r²SCAN with HSE06 band edges run on tetragonal YOF (space group P4/nmm, No. 129), interstitial yttrium (Y_i), under the most favorable growth conditions for the defect finished: formation energy E_f of the defect with charge +3 for a Fermi level at the top of the valence band = -7.63 eV, formation energy E_f of the defect with charge +2 for a Fermi level at the top of the valence band = -3.95 eV, formation energy E_f of the defect with charge +1 for a Fermi level at the top of the valence band = 0.23 eV, formation energy E_f of the defect with charge 0 for a Fermi level at the top of the valence band = 5.58 eV, formation energy E_f of the defect with charge -1 for a Fermi level at the top of the valence band = 11.26 eV
DFT-LDA run on B2CSe (space group I-42d, No. 122) finished: Debye temperature (elastic) = 964.9 K
r2SCAN meta-GGA run on Ca3Al2Ge4 (space group C2/m) finished: second-order elastic constant C11 = 91.1 GPa, second-order elastic constant C12 = 29.6 GPa, second-order elastic constant C13 = 30.1 GPa, second-order elastic constant C22 = 85.0 GPa, second-order elastic constant C23 = 43.4 GPa, second-order elastic constant C33 = 92.7 GPa
SevenNet-l3i5 (machine-learned potential) run on Ni3P2 (space group P-4m2), +3% uniaxial strain along [100] finished: average volume per atom = 12.3 Å3/atom
HSE06 hybrid DFT run on Cu3CoTi4 (space group I4mm, No. 107), ε_biax = -0.8% in the (001) plane finished: average volume per atom = 13.9 Å3/atom
r2SCAN meta-GGA run on AuPd4S (space group C2/c, No. 15) finished: reflectance (λ = 450 nm) = 52 %, reflectance (λ = 550 nm) = 56 %, reflectance (λ = 633 nm) = 56 %, reflectance (λ = 650 nm) = 56 %
r²SCAN+rVV10 run on SrH2Br4 (space group I-42d, No. 122) finished: E_hull = 50 meV per atom, E_coh per atom = 2.93 eV/atom, density = 3.85 g cm⁻³
r2SCAN meta-GGA run on AgZn3InS5 (space group P1) finished: dNN(Zn–S) = 2.30 Å, dNN(In–S) = 2.45 Å, dNN(Ag–S) = 2.53 Å
r²SCAN, from the optical spectrum run on Cs2Au3Br (space group P-3m1) finished: conduction-electron plasma energy = 4.54 eV
r2SCAN meta-GGA run on MgNaF3 (space group Pnma, No. 62) finished: average volume per atom = 11.1 Å3/atom [experiment: volume = 11.27 Å³/atom (275 K, diffraction)]
r2SCAN meta-GGA run on W54F (space group P-4m2, No. 115), ISPIN = 1 finished: density = 18.98 g cm⁻³, E_coh per atom = 7.79 eV/atom, DOS at EF = 0.41 per eV per atom
r2SCAN meta-GGA run on La8Ga2Bi (space group C2/m) finished: La 5d orbital occupancy per atom = 2.3, occupied La 5d band centre relative to EF = -1.28 eV, La 4f orbital occupancy per atom = 0.1, occupied La 4f band centre relative to EF = -0.86 eV, Ga 4s orbital occupancy per atom = 1.2, occupied Ga 4s band centre relative to EF = -5.89 eV